First-principles data

formula, space group, case, method, remark, calculated E_gap [eV], experiment
ZnSe, R3m, -, DSH, -, 2.94, "ZnSe (cubic (Td)): band gap = 2.82 eV (single crystal, direct)"
Y2MnScS6, P21/c, -, r²SCAN, -, 0.58, -
LaAuSi, P63/mmc, -, HSE, -, 0.00, -
KSbS2, C2/c, -, HSE, -, 2.21, "band gap = 1.67 eV (polycrystal, 300 K, database entry flagged as not calculated)"
LaFeTeO6, P-31c, -, HSE, -, 3.78, -
K2AlTlTe4, I-42m, -, HSE, -, 1.40, -
Ca5ScMg6, Immm, -, r²SCAN, -, 0.00, -
MnCu4Zn, C2/m, -, r²SCAN, -, 0.00, -
Y3IrPdAl2Sn2, Amm2, -, r²SCAN, -, 0.00, -
HfZrO2Se2, Pmm2, under an applied pressure of 2.5 GPa, GGA-PBEsol, -, 0.67, -
NaSnAs, P63mc, -, HSE06 with spin-orbit coupling, -, 0.57, "band gap = 0.65 eV (powder, diffuse reflectance)"
Rb4Hg2O, C2/m, -, r²SCAN, -, 0.00, -
Ni2AlP, P21/c, -, HSE, -, 0.00, -
antiperovskite Co3CuN, -, -, HSE12, -, 0.00, -
Hf2SnNbO8, Cmm2, -, WC, -, 0.00, -
ZnNiCr4O8, Cm, -, r²SCAN+U, -, 2.47, -
V3Sb, Pm-3n, using the V3Ge cell parameters, HSE, -, 0.00, "unstrained V3Sb (A15, Pm-3n): band gap = 0 eV (a metal, no gap)"
SmRe4Si2, P42/mnm, -, r²SCAN, 4f levels left out, 0.00, -
Cs2Zn3PuF12, R-3m, -, HSE, -, 2.96, -
C9H5N3S, P-1, -, HSE, -, 3.23, -
Sr3Ag2Zn2P4, P-3m1, +1.2% biaxial strain in the (10-10) plane, vdW-DF-cx, -, 0.00, -
VPt2S6, R-3, "collinear AFM, moments changing sign from one (10-11) plane to the next", r²SCAN, doubtful: the gap is so narrow that the bands may be crossed or inverted, 0.03, -
Ag3NiBr2F6, C2/m, -, HSE, -, 0.70, -
Sc3SbIn2F14, Imm2, -, HSE, -, 5.02, -